Calculations on Na3In2RhO6 (space group C2/m) with r2SCAN shifted to the HSE06 gap yield a threshold energy for direct absorption of 1 per micrometer of 3.81 eV, a calculated absorption onset energy minus bandgap of 0.60 eV, a threshold energy for direct absorption of 10 per micrometer of 4.00 eV, an α_direct at λ = 589 nm of 0.00 per μm and an ideal solar cell efficiency for a 0.5 μm thick absorber with direct absorption only of 0.4 %.
Calculations on a (110)-oriented BaTaO3 surface (space group Pm-3m) with r2SCAN+rVV10 yield a work function Φ of 3.27 eV.
With HSE, we obtain for MoSbOF9 (space group P21/c) a calculated minimum vertical gap between the valence and conduction bands of 5.68 eV, a calculated band gap with SOC of 5.68 eV and a calculated lowest direct bandgap including spin-orbit interaction of 5.68 eV.
Calculations on Sr3Sn2VO9 (space group C2/m) with r2SCAN+U yield an average Bader charge of Sr of 1.64 e, an average Bader charge of Sn of 2.61 e, an average Bader charge of V of 2.25 e and an average Bader charge of O of -1.37 e.
With r2SCAN+rVV10 with HSE06 band edges, we obtain for the ScAlN2(110) [wurtzite (10-10)]/lanthanum fluorosulfide (001) interface a valence band offset Ev(film) − Ev(substrate) of 0.34 eV and a conduction band offset Ec(film) − Ec(substrate) of 2.20 eV.
With r2SCAN shifted to the HSE06 gap, we obtain for K2Ca2OsO6 (space group C2/m) a calculated absorption onset energy minus bandgap of 0.03 eV, a threshold energy for direct absorption of 10 per micrometer of 1.57 eV, an α_direct at λ = 589 nm of 0.019 per μm and an ideal solar cell efficiency for a 0.5 μm thick absorber with direct absorption only of 14.9 %.
Calculations on Sc2AuAl (space group Amm2) with r²SCAN yield a distance between the nearest gold and aluminum atoms of 2.70 Å and a distance between the nearest scandium and gold atoms of 2.89 Å.
Calculations on p-type carriers in Li3AuO3 (space group P42/mnm) with HSE06 + SOC yield a maximum S²σ/τ at room temperature of 7.6 ×10¹⁰ W/(m K² s), a maximum S²σ/τ at 600 K of 9.7 ×10¹⁰ W/(m K² s) and a maximum S²σ/τ at 900 K of 9.9 ×10¹⁰ W/(m K² s).
Calculations on Ca2Mo3O8 (space group P63mc) with r2SCAN+U yield a vibrational Helmholtz free energy at 50 K of 66 meV/atom, a vibrational Helmholtz free energy at 100 K of 65 meV/atom, a vibrational Helmholtz free energy at 200 K of 56 meV/atom, a vibrational Helmholtz free energy at 298 K of 41 meV/atom, a vibrational Helmholtz free energy at 600 K of -44 meV/atom and a vibrational Helmholtz free energy at 1000 K of -211 meV/atom.
As measured, CdHgO2 (C2/m) has a volume of 15.04 Å³/atom (diffraction). Calculations on CdHgO2 (space group P4/mmm) with rMS-RPBEl yield a mean atomic volume of 14.3 Å^3/atom.
Calculations on In6AlAsP2Sb4 (space group Cm) with r²SCAN yield a calculated min. direct gap of 0.234 eV.
Calculations on Sr3Hf2O7 (space group Ccce) with r²SCAN yield a theoretical density of 6.96 g/cm^3, a formation energy with respect to competing phases of 11 meV/atom and a cohesive energy of the solid of 6.71 eV atom⁻¹.
With HSE, we obtain for ZnLa2N2 (space group I4/mmm) (cell parameters taken from MgLa2N2) a calculated band-gap energy of 0.00 eV.
With r²SCAN, we obtain for ZrTi4In (space group Cmmm) an unscreened intraband plasma energy of 2.41 eV, an unscreened plasma energy (minimum over polarisation directions) of 1.93 eV, a lowest plasmon energy of 16.15 eV, a plasmonic FOM (−Re ε/Im ε) at 633 nm of 0.07, an αs (opaque sample) of 40 % and a visible light transmission (VLT) through a 10 nm film of 20 %.
Calculations on CaPd2Zn4 (space group P42/mnm) with r²SCAN yield an ε1 at 633 nm of -6.8 and an ε2 at 633 nm of 15.
Calculations on chromium incorporated on the zinc sublattice in CdZn4Te4Se (space group Imm2) with the study of a defect (r2SCAN+rVV10, against HSE06's band edges) yield an E_f(defect) at EF = (EV + EC)/2 for the most favorable chemical potentials of 0.92 eV and a formation energy of the defect on its preferred site (Fermi level at midgap, most favourable chemical potentials) of 0.92 eV.
Calculations on Ta3C2As (space group P63/mmc) with r²SCAN yield an unscreened intraband plasma energy of 4.31 eV, an unscreened plasma energy (minimum over polarisation directions) of 3.85 eV, a lowest plasmon energy of 22.48 eV, a plasmonic FOM (−Re ε/Im ε) at 633 nm of 0.23, an αs (opaque sample) of 35 % and a visible light transmission (VLT) through a 10 nm film of 17 %.
With r2SCAN+rVV10 with HSE06 band edges, we obtain for the palladium disulfide (001)/calcium orthostannate (010) interface a valence band offset Ev(film) − Ev(substrate) of 2.37 eV and a conduction band offset Ec(film) − Ec(substrate) of -1.20 eV.
Calculations on beta-molybdenum(VI) oxide with r²SCAN yield an electron occupation of the 4d subshell per molybdenum atom of 3.3, an occupied Mo 4d band centre relative to the VBM of -4.20 eV, an electron occupation of the 2p subshell per oxygen atom of 4.7 and an occupied O 2p band centre relative to the VBM of -2.52 eV.
Calculations on Na2CuInF8 (space group P-1) with r²SCAN yield an energy above the convex hull of 78 meV/atom, a cohesive energy of the solid of 3.74 eV atom⁻¹ and a theoretical density of 4.09 g/cm^3.
With r²SCAN, we obtain for Sr4Y2(Se2)(P2Se6)Se4 (space group P-1) an enthalpy of formation of -1.48 eV atom⁻¹.
Calculations on Mo12NiPtGa2 (space group Fm-3) with GGA-PBEsol yield an electronic density of states near the Fermi level (within about 0.4 eV) of 0.717 states/eV per atom and an excess enthalpy over a mechanical mixture of Pm-3 Mo6PtGa and Pm-3 Mo6NiGa of -0.896 meV/atom.
Calculations on a missing cobalt atom in orthorhombic yttrium cobaltite with r2SCAN with HSE06 band edges (remark: further charges may be stable) yield a zero-phonon line for electron capture in charge state -2 of 2.31 eV, a Franck–Condon relaxation energy on electron trapping by the -2 charge state of 0.49 eV, an average phonon energy ⟨ħω⟩ for electron trapping at a defect of charge -2 of 66 meV, a lower bound on the HR factor for electron capture at charge -2 of 7.5, a classical NMP barrier (e⁻ capture, initial charge state -2) of 1.67 eV and a luminescence band maximum for radiative capture of an electron by the defect with charge -2 of 1.82 eV.
Calculations on Na3Fe5O9 (space group C2/c) with r2SCAN+U yield a magnetization M of 0.00 Bohr magnetons per atom.